Calculated properties

DFT-PBE run on Rh3Ge [Pm-3m] finished: volume = 14.2 Å3/atom
DFT-r2SCAN run on uranium diarsenide [P4/nmm] finished: modulus of rigidity = 54 GPa
Boltzmann equation in r2SCAN run on zirconium oxide [Pbcn], temperature: 600 finished: isotropic average of the lattice thermal conductivity at 600 K at the r2SCAN level = 4.1 W/(m K), worst-direction phonon thermal conductivity k_ph at 600 K (Boltzmann transport, r2SCAN) = 3.13 W/(m K), κ_L anisotropy (max/min) at 600 K from the r²SCAN phonon BTE = 1.53, r2SCAN Boltzmann-equation mean phonon linewidth relative to frequency at 600 K = 4.3 %, coherence fraction κ_C/(κ_P + κ_C) at 600 K from r2SCAN BTE calculations = 17 %
DFT-r2SCAN run on B2NP [R3m] finished: calculated min. direct gap = 1.512 eV
PET-OMAD-S (machine-learned potential) run on Na3Sc2InS6 [C2/m] finished: bulk modulus B_0 = 51 GPa
DFT-r2SCAN run on ThSi2-type barium digermanide finished: volume = 28.2 Å3/atom [expt.: volume 27.93 Å³/atom (diffraction)]
GW (G0W0@LDA) run on rutile hafnium dioxide finished: calculated min. direct gap = 5.861 eV [expt.: HfO2 (monoclinic, P21/c): smallest direct gap 5.61 eV (powder, 300 K, diffuse reflectance)]
DFT-r2SCAN run on YBiO2(TeO3) [Cm] finished: crystallographic density D_x = 6.85 g/cm^3, energy above the lowest-energy combination of other phases = 17 meV atom⁻¹, cohesive energy E_c = 4.94 eV/atom
PBE+U run on cobalt(III) fluoride [C2/c] finished: volume = 13.3 Å3/atom [expt.: CoF3 (R-3c): volume 12.09 Å³/atom (diffraction)]
r2SCAN+D3(BJ) run on Bi3SbTe6 [Cm], ultrathin sheet, 1 monolayer finished: cleavage energy = 0.31 J m⁻²
DFT-PBEsol run on HfZn3 [Fm-3m] finished: Poisson's ratio from the Hill-averaged bulk and shear moduli = 0.367, longitudinal wave speed c_L in a polycrystal = 3.938 km/s, S-wave velocity of the polycrystalline material = 1.805 km/s, Debye temperature from elastic constants = 243.1 K
DFT-r2SCAN run on Be2VO3F3 [C2] finished: calculated band gap = 3.20 eV